compound, symmetry, case, functional, result, observed
Cl₂Ge₃La₃, "C2/m, No. 12", -, r2SCAN+rVV10, ε′(633 nm) 10; imaginary part of the relative permittivity at 633 nm 9.5, -
In₂Mg₂Se₅, "P3̄m1, No. 164", -, r2SCAN+rVV10, "phononic thermal conductivity κph parallel to the crystallographic a axis at 300 K from the BTE at the r2SCAN level 4.84 W/m·K; phonon thermal conductivity along b at 300 K from r²SCAN Boltzmann transport calculations 4.84 W/m·K; c-axis κ_lat at 300 K from first-principles Boltzmann transport (r²SCAN) 0.93 W/m·K; phonon mean free path at which the normalized cumulative κL reaches 0.5 (BTE with r2SCAN, T = 300 K) 31.4 nm; isotope-pure κph at T = 300 K, averaged over directions (BTE, r2SCAN) 3.58 W/m·K; Γ_4ph/Γ_total of heat-carrying phonons at 300 K (r2SCAN, BTE) 13.7 %", -
C15 ZrZn2, Fd-3m, -, PBE+D3, P-wave velocity 5.25 km/s; shear wave velocity 3.03 km/s; characteristic Debye temperature Θ 396 K, "Debye temperature = 327 K (cubic Laves phase, MgCu2 type, polycrystal, calorimetric, at 0 K, zero field)"
AgAlSe2O8, C2/m, at 4 GPa, DFT-PBEsol, electron band mass 0.45 m_e, -
Ca(H₂PO₂)₂ (calcium hypophosphite), "C2/c, No. 15", -, r2SCAN+rVV10, hole effective mass at 15 degrees from the crystallographic a direction 1.6 m_e; hole effective mass at 15° from the normal to the ab plane 5.3 m_e; hole effective mass along the b axis 8.4 m_e, -
O₄ScY, "Cm, No. 8", at 6 GPa, DFT-HSE06, cell parameter a 6.621 Å; cell parameter along the b axis 3.504 Å; cell parameter along the c axis 5.870 Å; mass per unit volume 4.853 g/cm³; mean nearest-neighbour (NN) spacing 1.892 Å; minimum first-shell distance around Y 2.179 Å, -
AgLaSb₂, "P4/nmm, No. 129", -, r2SCAN+rVV10, calculated band gap 0.00 eV, "band gap = 0 eV (a metal, no gap)"
Cl₂F₂In₂Zn, "C2/m, No. 12", -, r2SCAN+rVV10, shortest Zn–F bond length 2.04 Å; shortest Zn–Cl bond length 2.44 Å; shortest In–F bond length 2.45 Å, -
Ag₃MgZn₈, "P3m1, No. 156", -, DFT-r2SCAN, intraband plasma frequency 5.77 eV; root-mean-square Fermi velocity 9.79 ×10⁵ m/s; resistivity–mean free path product (ρλ) 15.6 ×10⁻¹⁶ Ω m²; plasma frequency along the direction where it is lowest 5.16 eV; maximum plasma energy ħω_p 6.82 eV; resistivity scaling figure of merit ρλ for the best axis 11.2 ×10⁻¹⁶ Ω m², -
Ba2PtAu3, Pmm2, -, DFT-r2SCAN, density of electronic states at εF 0.33 per eV per atom, -
Au₂HgScSi₂, "Amm2, No. 38", -, r2SCAN+SOC, density of states within about 0.4 eV of the Fermi energy 0.281 states/eV per atom, -
ZnVAsO6, P-31c, -, DFT-HSE06, calculated smallest direct gap 2.86 eV; calculated Eg^SOC 2.72 eV, -
AuBiO₂, "P2₁/m, No. 11", -, DFT-r2SCAN, net magnetization 0.00 μB per atom, -
Ba3Al2Te6, C2/c, -, r2SCAN+rVV10, modulus of elasticity in shear 13.1 GPa; E-modulus 33.7 GPa; transverse contraction ratio 0.28; mass per unit volume 5.04 g/cm³; inverse volume compressibility 25.5 GPa; universal elastic anisotropy (AU) 0.70, -
C₁₉H₁₂O₂S, "P1̄, No. 2", -, r2SCAN+rVV10, atomic volume 9.6 Å³/atom, -
Ag₃Ga₈Sr₃, "Immm, No. 71", -, DFT-r2SCAN, density of electronic states at εF 0.32 per eV per atom, -
AsBiCo, "P2₁/c, No. 14", -, DFT-r2SCAN, ε2^inter(0.5 eV) 15; ε2^inter(0.75 eV) 25; ε2^inter(1 eV) 27; ε2^inter(1.25 eV) 27; ε2^inter(1.5 eV) 29; ε2^inter(2 eV) 33, -
HfGeO₄ (hafnium germanate), "I4₁/a, No. 88", -, HSEsol, calculated smallest direct gap 6.43 eV, -
CrFe₂Ni₅, "I4/mmm, No. 139", -, MEAM (force field), incompressibility 185 GPa, -
Ca₂IrNiZn, "Imm2, No. 44", -, DFT-r2SCAN, stiffness matrix element C44 27.8 GPa; stiffness matrix element C55 50.2 GPa; stiffness matrix element C66 35.4 GPa, -
Si₃Yb₅, "P6₃/mcm, No. 193", -, DFT-r2SCAN, mass per unit volume 7.82 g/cm³; energy above the convex hull of competing phases 54 meV per atom; cohesive energy (E_coh) 3.62 eV per atom; electronic DOS g(EF) 2.70 per eV per atom, density = 8.682 g/cm³ (X-ray)
Re4PS8Br2, P-1, -, r2SCAN+rVV10, mass per unit volume 6.01 g/cm³; energy above the convex hull of competing phases 18 meV per atom; cohesive energy (E_coh) 4.73 eV per atom, -
AuRbSe, "Pmma, No. 51", -, r2SCAN+rVV10, shortest Au–Se bond length 2.46 Å; shortest Rb–Au bond length 3.51 Å, -
BeSiN₂ (beryllium silicon nitride), "P4̄m2, No. 115", start: r²SCAN, G0W0@r2SCAN, smallest direct quasiparticle gap from G0W0 on top of r2SCAN 5.76 eV; energy of the minimum direct gap above Eg in r²SCAN-based G₀W₀ 0.17 eV, -